Calculated properties

monoclinic Ru₂TaGe in C2/m, #12 by a learned potential, harmonic, on a structure that the potential relaxed and DFT didn't => upper-to-lower edge frequency ratio of the lowest phonon band gap (machine-learning potential, 1 if no gap) 1.02, ZPE (MLIP) 30.7 meV per atom, vibrational entropy at 298 K from a machine-learning potential 132.8 J/(mol K)
monoclinic SbTeO₃F in P2₁, #4 by a learned potential, harmonic, at constant volume, on a structure that the potential relaxed and DFT didn't => lattice specific heat Cv at 298 K (harmonic phonons, ML potential) 120.0 J/(mol K)
orthorhombic LiNi₂CrO₄ in Fmmm, #69 by harmonic phonons (r2SCAN+U, with PBEsol+U's Born charges) => vibrational entropy at 298 K (r2SCAN+U) 129.6 J/(mol K), minimum phonon frequency over cell-doubling q-points calculated with r2SCAN+U (negative values indicate imaginary modes) 119 1/cm, ω_upper/ω_lower of the lowest-lying phonon gap (r2SCAN+U, 1 if none) 1, highest zone-centre mode frequency from r²SCAN+U, neglecting LO–TO splitting 607 1/cm, frequency of the most unstable phonon mode from r²SCAN+U (negative, or 0 if all modes are stable) 0 1/cm, lowest optical phonon frequency at Γ from r2SCAN+U (negative if imaginary) 189 1/cm
In2GaN3 in P-3m1 by DFT (PBEsol) => entropy (298.15 K) 142.02 J/(mol K)
cubic TiCu₂Al in Fm3̄m, #225, at 4 GPa by PET-OMAD-S (machine-learned potential) => lowest optical-branch frequency at the BZ center (negative for an imaginary mode) 142.2 1/cm, isotropically averaged linear thermal expansion coefficient (TEC) at 300 K 12.39 ×10⁻⁶ K⁻¹, macroscopic Grüneisen parameter at 300 K 1.879, CP(T = 300 K) 93.36 J/(mol K), entropy (298.15 K) 119.36 J/(mol K)
Cu2ZnGa in Pnma by PBEsol, quasi-harmonic to first order, at constant pressure, with the electrons' part, if any => constant-pressure heat capacity at 300 K calculated with PBEsol 100.4 J/(mol K)
tetragonal PdAg₅HgIn in P4/mmm, #123 by PBEsol, quasi-harmonic to first order, at constant pressure, with the electrons' part, if any => constant-pressure heat capacity at 300 K calculated with PBEsol 205.6 J/(mol K)
Mg3Pt2Be3 in R-3m, element: Pt by PBEsol, harmonic => PBEsol first phonon gap edge ratio (upper/lower, 1 if gapless) 1.19, zero-point vibrational energy calculated with PBEsol 48.5 meV per atom, vibrational entropy at 298 K (PBEsol) 215.2 J/(mol K), Pt-projected mean phonon frequency from PBEsol 85 1/cm, PBEsol ⟨F⟩ of Pt 124 N/m, one-dimensional root mean square displacement of platinum atoms at 0 K (PBEsol) 0.0356 Å
hcp Ag by DFT (PBEsol) => lowest optical-branch frequency at the BZ center (negative for an imaginary mode) 72.78 1/cm, isotropically averaged linear thermal expansion coefficient (TEC) at 300 K 17.13 ×10⁻⁶ K⁻¹, α⊥c(300 K) 17.82 ×10⁻⁶ K⁻¹, linear expansion coefficient α∥c at 300 K 15.75 ×10⁻⁶ K⁻¹, macroscopic Grüneisen parameter at 300 K 2.466, CP(T = 300 K) 25.39 J/(mol K); vs expt.: Ag (Fm-3m): linear thermal expansion coefficient 19 10⁻⁶/K (>99% pure), linear thermal expansion coefficient 18.9 10⁻⁶/K (293 K), Grüneisen parameter 2.35 (high-temperature harmonic limit, corrected to fixed volume, thermal expansion and bulk modulus), heat capacity 25.3 J/(mol K) (bulk); Ag (fcc, Fm-3m): linear thermal expansion coefficient 18.9 10⁻⁶/K (298 K)
Sc4Sb3P in Pm-3m by DFT (PBEsol) => isotropically averaged linear thermal expansion coefficient (TEC) at 300 K 14.10 ×10⁻⁶ K⁻¹, macroscopic Grüneisen parameter at 300 K 1.943, CP(T = 300 K) 192.08 J/(mol K), entropy (298.15 K) 268.24 J/(mol K)
Y2ScGaN4 in R-3m by DFT (PBEsol) => CP(T = 300 K) 164.72 J/(mol K), entropy (298.15 K) 161.92 J/(mol K), n_avg (long-wavelength limit, mean over directions) 3.229
orthorhombic Ca₂SiO₄ in Pna2₁, #33 by a learned potential, harmonic, on a structure that the potential relaxed and DFT didn't => upper-to-lower edge frequency ratio of the lowest phonon band gap (machine-learning potential, 1 if no gap) 1.08, ZPE (MLIP) 77.3 meV per atom, vibrational entropy at 298 K from a machine-learning potential 125.3 J/(mol K); vs expt.: Ca2SiO4 (phase not stated): standard entropy 120.5 J/(mol K) (298 K)
triclinic Y₂IClO₆ in P1, #1, element: I by a learned potential, harmonic, on a structure that the potential relaxed and DFT didn't => upper-to-lower edge frequency ratio of the lowest phonon band gap (machine-learning potential, 1 if no gap) 1.05, ZPE (MLIP) 67.4 meV per atom, vibrational entropy at 298 K from a machine-learning potential 206 J/(mol K), I-projected average phonon frequency ⟨ω⟩ (ML potential) 293 1/cm
cubic NbW in Pm3̄m, #221 by DFT (PBEsol) => isotropically averaged linear thermal expansion coefficient (TEC) at 300 K 5.345 ×10⁻⁶ K⁻¹, macroscopic Grüneisen parameter at 300 K 1.678, CP(T = 300 K) 48.02 J/(mol K), entropy (298.15 K) 63.02 J/(mol K)
alpha-GeTe by PET-OMAD-S (machine-learned potential) => lowest optical-branch frequency at the BZ center (negative for an imaginary mode) 76.51 1/cm, isotropically averaged linear thermal expansion coefficient (TEC) at 300 K 11.94 ×10⁻⁶ K⁻¹, α⊥c(300 K) 18.96 ×10⁻⁶ K⁻¹, linear expansion coefficient α∥c at 300 K -2.116 ×10⁻⁶ K⁻¹, macroscopic Grüneisen parameter at 300 K 0.895, CP(T = 300 K) 49.22 J/(mol K); vs expt.: linear thermal expansion coefficient 23 10⁻⁶/K (298 K), heat capacity 52 J/(mol K)
L10 AuCu, at 12 GPa by DFT (PBEsol) => lowest optical-branch frequency at the BZ center (negative for an imaginary mode) 177.8 1/cm, isotropically averaged linear thermal expansion coefficient (TEC) at 300 K 9.565 ×10⁻⁶ K⁻¹, macroscopic Grüneisen parameter at 300 K 2.238, CP(T = 300 K) 48.94 J/(mol K), entropy (298.15 K) 73.64 J/(mol K); vs expt.: AuCu (phase not stated) at ambient pressure: heat capacity 11.9 cal/(mol K) (298.15 K); Cu0.5Au0.5 (alloy, Fm-3m) at ambient pressure: standard entropy 41.36 J/(mol K) (298.15 K, calorimetry 20-298 K); AuCu (ordered, face-centred tetragonal, P4/mmm) at ambient pressure: linear thermal expansion coefficient 13.3 10⁻⁶/K (293 K)